Computed values

Q: What does hybrid DFT (HSE06) give for Ba2Fe2OS2F2 (space group No. 139) (carriers: holes) (remark: without spin-orbit coupling)?
A: The hole mass in HSE06, in the lightest direction is 5.34 mₑ, the assured density-of-states mass of the holes in HSE06 is 11.13 mₑ, the complexity factor of the holes in HSE06 is 2.4, the assured complexity factor of the holes in HSE06 is 2.3 and the least vertical distance from the holes' band to the next, near its edge, in HSE06 is 0.00 eV.

Task: estimate the DFT (r2SCAN) result for NiGaSi (space group No. 216).
Answer: bulk modulus 151 GPa

Q: What does r²SCAN+DMFT at 600 K with a fixed double counting give for hexagonal Mn5Si3 (space group P63/mcm) (double counting: fixed, kelvin: 600)?
A: The magnetic ions' share of the states at the poorer edge of the gap by DMFT, taken as 0 if there is no gap or a wide band sets it is 0.00 %.

Task: estimate the r²SCAN+rVV10 shifted to the HSE06 gap result for RbLiMnSe2 (space group No. 119).
Answer: refractive index at 589 nm (across c) 2.28 and refractive index at 589 nm (along c) 2.16

Q: What does Boltzmann equation in PET-MAD, on a structure that the potential relaxed and DFT didn't give for TlBaMg3V3O12 (space group C2/c) (temperature: 300)?
A: The share of the lattice thermal conductivity that is tunnelling between modes at 300 K by the Boltzmann equation in a learned potential is 40.58 %, the share of the heat-carrying phonons' scattering that is by four-phonon collisions at 300 K by the Boltzmann equation in a learned potential is 7.7 %, the free path beyond which half of the heat is carried at 300 K by the Boltzmann equation in a learned potential is 4.9 nm, the lattice thermal conductivity along a at 300 K by the Boltzmann equation in a learned potential is 1.34 W/(m K), the lattice thermal conductivity along b at 300 K by the Boltzmann equation in a learned potential is 1.10 W/(m K) and the lattice thermal conductivity along c at 300 K by the Boltzmann equation in a learned potential is 1.63 W/(m K).

Task: estimate the r²SCAN+rVV10 result for Y2ThUAs4 (space group P2/m).
Answer: volume 25.3 Å³ per atom

Q: What does DFT (r2SCAN) give for Y2MgSn2 (space group No. 127)?
A: The wavelength (dip in reflectance) is 440 nm and the reflectance (dip in reflectance) is 47 %.

Q: What does r²SCANh give for Fe4O5 (space group No. 63)?
A: The bulk modulus is 209 GPa.
Experiment gives Fe4O5 (Cmcm) a bulk modulus of 185.7 GPa (high-pressure Fe4O5, X-ray diffraction under compression).